1. 2H-MoSe2 in P63/mmc, on the r2SCAN+rVV10 structure: r2SCAN+rVV10 with independent particles and HSE06's gap, where absorption reaches 1 per μm (remark: by direct transitions alone, 0.43 eV above the indirect gap) theoretical optical gap 1.82 eV; vs measured: band gap = 1.1 eV (2H, indirect, bulk)
2. TeI4 in I4_1/amd, no. 141, on the r2SCAN+rVV10 structure: r2SCAN+rVV10 with independent particles and HSE06's gap, where absorption reaches 1 per μm theoretical optical gap 2.31 eV
3. GdScS3 in Pnma, no. 62, on the r2SCAN structure: r2SCAN with independent particles and HSE06's gap, where absorption reaches 1 per μm (remark: by direct transitions alone, 0.26 eV above the indirect gap) theoretical optical gap 3.05 eV; vs measured: band gap = 2.1 eV (optical band gap)